Table 6. Atomic electron affinity of some elements
Element	EA (kJ/mol)
manganese	unbound
iron	15
cobalt	64
nickel	112
copper	119
zinc	unbound
gallium	29
germanium	119
arsenic	78
selenium	195